ZnCuPtHf (space group F-43m, no. 216)
functional: HSE06
remark: without LO-TO splitting
highest optical phonon frequency at Γ: 165 cm-1

CaGeO3 perovskite (space group Pnma, no. 62), +1% uniaxial strain along [001]
functional: r²SCAN
remark: without LO-TO splitting
highest optical phonon frequency at Γ: 790 cm-1

NOCl (space group P21/c, no. 14), at 4 GPa
functional: rVV10
remark: without LO-TO splitting
highest optical phonon frequency at Γ: 1897 cm-1

Al2ZnAgY (space group I4mm, no. 107), on the lattice of YCuZnAl2
functional: HSE06
remark: without LO-TO splitting
highest optical phonon frequency at Γ: 329 cm-1

ordered Zr0.25Ti0.75N (space group Pm-3m, no. 221)
functional: r²SCAN
remark: without LO-TO splitting
highest optical phonon frequency at Γ: 636 cm-1

GaIn2TeSe2 (space group Cm, no. 8)
functional: PET-OMat-S+D3(BJ) (machine-learned potential)
remark: without LO-TO splitting
highest optical phonon frequency at Γ: 248 cm-1

C2CdN2S2 (space group P21/c, no. 14)
functional: rVV10
remark: without LO-TO splitting
highest optical phonon frequency at Γ: 2097 cm-1

SnLa2SrO6 (space group R-3, no. 148)
functional: MACE-MPA-0 (machine-learned potential)
remark: without LO-TO splitting
highest optical phonon frequency at Γ: 566 cm-1

CoAlSb (space group F-43m)
functional: r²SCAN
remark: without LO-TO splitting
highest optical phonon frequency at Γ: 265 cm-1

Zr2TiSe3S3 (space group P1, no. 1)
functional: r2SCAN+D3(BJ)
remark: without LO-TO splitting
highest optical phonon frequency at Γ: 327 cm-1

Ir3BaB2 (space group P6/mmm, no. 191)
functional: HSE06
remark: without LO-TO splitting
highest optical phonon frequency at Γ: 647 cm-1

CO2 (space group P42/mnm, no. 136), at 3 GPa
functional: r2SCAN+D3(BJ)
remark: without LO-TO splitting
highest optical phonon frequency at Γ: 2377 cm-1
measured: CO2 (alpha-CO2 (cubic), Pa-3): highest zone-centre phonon 2344 cm⁻¹ (film, 65 K, infrared transmission spectroscopy)

ScI3 (space group P63/m, no. 176)
functional: PBEsol+U
remark: without LO-TO splitting
highest optical phonon frequency at Γ: 237 cm-1

ZrSe2 (space group R-3m, no. 166)
functional: r2SCAN+rVV10
remark: without LO-TO splitting
highest optical phonon frequency at Γ: 250 cm-1

Zn4AgInLa6 (space group I4/mmm, no. 139), -1.2% uniaxial strain along [001]
functional: PBEsol
remark: without LO-TO splitting
highest optical phonon frequency at Γ: 139 cm-1

Ba2FeS3 (space group Pnma)
functional: r2SCAN+rVV10
remark: without LO-TO splitting
highest optical phonon frequency at Γ: 334 cm-1

Hf2TiN (space group P63/mmc)
functional: MACE-MPA-0 (machine-learned potential)
remark: without LO-TO splitting
highest optical phonon frequency at Γ: 438 cm-1

Ti4Cu3 (space group I4/mmm)
functional: MACE-MPA-0 (machine-learned potential)
remark: without LO-TO splitting
highest optical phonon frequency at Γ: 291 cm-1

LiMnFeF6 (space group P321)
functional: r2SCAN+U
remark: without LO-TO splitting
highest optical phonon frequency at Γ: 547 cm-1

BiCuAg (space group I4mm, no. 107)
functional: PBEsol
remark: doubtful: differences from other cells or methods may come from unequal k-meshes, smearings or other settings; without LO-TO splitting
highest optical phonon frequency at Γ: 148 cm-1

SnTi2 (space group P63/mmc, no. 194), at 12 GPa
functional: PBEsol
remark: without LO-TO splitting
highest optical phonon frequency at Γ: 325 cm-1

HfCo2Si2 (space group I4/mmm, no. 139), +2% biaxial strain in the (110) plane
functional: HSE06
remark: without LO-TO splitting
highest optical phonon frequency at Γ: 493 cm-1

PdMnCuO4 (space group Imma, no. 74)
functional: PBEsol+U
remark: without LO-TO splitting
highest optical phonon frequency at Γ: 578 cm-1

ordered AlSb0.5As0.5 (space group P4/mmm, no. 123), +2.4% uniaxial strain along [110], other dimensions held
functional: HSE06
remark: without LO-TO splitting
highest optical phonon frequency at Γ: 261 cm-1